Computed values

* zinc-blende ZnSe [F-43m], +2% biaxial strain in the (111) plane: PET-OMat-S (machine-learned potential) E(ε) − E(0) 6.844 meV per atom, mean in-plane normal stress in the tension-positive convention 2.249 GPa
* PtCu2Ti [No. 225]: DFT (PBEsol) atomic volume 13.2 Å³/atom
* CrSrTeO6 [No. 9], double counting: following, kelvin: 1200: PBEsol+DMFT at 1200 K, paramagnetic DMFT gap in the paramagnetic phase 0.0 eV, max. long-lived local moment mz (DMFT, PM phase) 2.0 Bohr magnetons, max. local √⟨m_z²⟩ (DMFT) 2.31 Bohr magnetons
* Sn3Cd3Lu2 [No. 166]: r2SCAN+rVV10 atomic volume 22.9 Å³/atom
* Li2GeO3 [No. 36]: the Bethe-Salpeter equation (on r2SCAN's bands) total oscillator strength f_tot of the first bright exciton 0.37 per nm³, singlet–triplet energy gap ΔEST 293.7 meV, oscillator strength of the first bright exciton along its strongest polarization direction 1.1 per nm³, BSE-calculated electron–hole binding energy of the lowest-lying spin-singlet exciton 0.958 eV, energy separation from S1 to the first bright excitonic state 0.000 meV, energy spacing from the lowest singlet exciton (S1) to the first nondark one 0.000 meV
* Fe2Cs3Cl9 [No. 194]: r2SCAN+rVV10 maximum local moment m_max 3.91 Bohr magnetons, saturation magnetic polarisation Js 0.00 T, magnetic energy difference ΔE = E_other − EFM (lowest-energy other order) -4 meV per magnetic atom; vs observed: ordered moment 4.23 μB (for Fe, at 1.6 K, by neutron diffraction, on a powder)
* PdIrTh [No. 139]: r2SCAN meta-GGA magnetic moment 0.00 μB/atom
* HgPdS2 [I41/a]: HSE06 hybrid DFT calculated smallest valence-to-conduction band separation at the same k-point 1.76 eV
* SnPtSe [No. 146]: DFT (PBE) calculated band-gap energy 0.36 eV
* PbCsI3 [No. 221], on the lattice of CsPbBr3: HSE06+D3(BJ) calculated band-gap energy 1.22 eV
* PdK2C2 [No. 164]: PET-OMat-S (machine-learned potential) atomic volume 24.7 Å³/atom
* α-Mn2O3 [No. 206], u: 8.7, double counting: following, kelvin: 600: PBEsol+DMFT at 600 K with U = 8.7 eV, paramagnetic DMFT gap in the paramagnetic phase 1.1 eV, max. long-lived local moment mz (DMFT, PM phase) 3.9 Bohr magnetons, max. local √⟨m_z²⟩ (DMFT) 4.01 Bohr magnetons; vs observed: Mn2O3 (Ia-3): band gap 1.4 eV (film, optical absorptance)
* Al3NP2 [No. 156]: DFT (PBEsol) atomic volume 16.8 Å³/atom
* Gd2O2Se [I4/mmm]: r2SCAN meta-GGA maximum local moment m_max 6.84 Bohr magnetons, saturation magnetic polarisation Js 0.00 T, magnetic energy difference ΔE = E_other − EFM (lowest-energy other order) -5 meV per magnetic atom
* HfCo5 [P6/mmm]: r2SCAN meta-GGA calculated density 10.26 g/cm3, atomization energy per atom 5.08 eV/atom, total density of states (TDOS) at EF 1.049 per eV per atom
* W2TaTi [No. 123]: DFT (PBEsol) frequency of the lowest Γ-point optical mode (negative values denote imaginary frequencies) 116.3 cm-1